r2SCAN gives Mg4Ag2Zn2Ga (P-1) a computed bandgap energy of 0.00 eV.
r2SCAN gives PaAgSbN (P4/nmm, No. 129) a computed bandgap energy of 0.00 eV.
evGW0@r2SCAN gives Ga₂Al₄As₃Sb₃ (P3m1, No. 156) a computed bandgap energy of 1.00 eV.
r2SCAN+rVV10 gives C₁₉H₁₆FeOS (P1, No. 1) a computed bandgap energy of 2.73 eV.
HSEsol predicts that ordered Ga₀.₇₅Al₀.₂₅As₀.₅Sb₀.₅ (Pmm2, No. 25) has a computed bandgap energy of 0.76 eV.
Measurements on unstrained Ir (fcc, Fm-3m) find a band gap of 0 eV (a metal, no gap). LDA predicts that fcc Ir (Fm-3m) (+0.8% uniaxial strain along [110]) has a computed bandgap energy of 0.00 eV.
HSE06 gives CsZn₂InCl₈ (R3̄, No. 148) a computed bandgap energy of 3.95 eV.
PBEsol predicts that Ca₂EuZn₂Ga (I4/mmm, No. 139) has a computed bandgap energy of 0.00 eV.
HSE06 predicts that MgGeTe₂ (R3̄m, No. 166) has a computed bandgap energy of 0.63 eV.
PBEsol predicts that NbMoSiGe (Pmm2, No. 25) has a computed bandgap energy of 0.00 eV.
Measurements on SrSe (Fm-3m) find a band gap of 3.81 eV (NaCl type, single crystal, 2 K, indirect, X conduction band to Γ valence band). HSE06 gives NaCl-type SrSe a computed bandgap energy of 3.07 eV.
HSE06+D3 predicts that NbS2IBr (P-1) has a computed bandgap energy of 2.36 eV.
HSE06 predicts that TlNiPaS₃ (Cmcm, No. 63) has a computed bandgap energy of 1.41 eV.
HSE06 predicts that Ru4ZnGa5 (P4/mmm) has a computed bandgap energy of 0.00 eV.
r2SCAN+rVV10 predicts that Th₂AlC₂ (I4/mmm, No. 139) has a computed bandgap energy of 0.00 eV.
HSE06 predicts that Cs₂Ce₂SnS₆ (C2/m, No. 12) has a computed bandgap energy of 1.21 eV.
WC predicts that the Al₂MoO₆(0 0 1) surface (P4₂/mnm, No. 136) (slab thickness = 12.9 Å) has a computed bandgap energy of 1.20 eV.
r2SCAN predicts that Ta2NbS4 (Pm) has a computed bandgap energy of 0.00 eV.
HSE06 predicts that Na₈As₂Te (Immm, No. 71) has a computed bandgap energy of 0.92 eV.
HSE06 gives CrSbBi (C2/m, No. 12) a computed bandgap energy of 0.00 eV.
r2SCAN gives B₃Al₄As₆Sb (Imm2, No. 44) a computed bandgap energy of 0.18 eV.
HSE06 predicts that NiCr₂Te₄ (Fd3̄m, No. 227) has a computed bandgap energy of 0.00 eV.
When CdS (P63mc) is measured, the band gap is 2.5 eV (298 K). DSH gives wurtzite CdS (P63mc) a computed bandgap energy of 2.59 eV.
HSE06 predicts that half-Heusler LiGaSi has a computed bandgap energy of 0.55 eV.
HSE06+D3(BJ) predicts that a nanosheet of ordered Hf₀.₅Zr₀.₅SSe (C2/m, No. 12) (2 layers thick) has a computed bandgap energy of 1.45 eV.
r2SCAN+rVV10 gives In2GaTe4 (I-42m) a computed bandgap energy of 0.00 eV.
HSE06 gives Tl₂TbTmS₄ (P2/m, No. 10) (remark: 4f levels left out) a computed bandgap energy of 1.90 eV.
PBEsol with ACBN0's U's predicts that CaV₂O₆ (C2/m, No. 12) (using the r²SCAN-relaxed structure) has a computed bandgap energy of 3.74 eV.
HSE06 gives K₃CdMn₂F₉ (P3̄m1, No. 164) a computed bandgap energy of 4.19 eV.
Experiment gives SnSSe (alloy, P-3m1) a band gap of 1.59 eV (nanostructure, diffuse reflectance). HSE06 predicts that SnSSe (P6₃mc, No. 186) (ε_biax = +1% in the (0001) plane) has a computed bandgap energy of 1.41 eV.
WC predicts that PbSn₄Te₅ (I4/m, No. 87) has a computed bandgap energy of 0.00 eV.
HSEsol predicts that CaO₂ (Cmcm, No. 63) (ε_biax = +3% in the (001) plane) has a computed bandgap energy of 4.26 eV.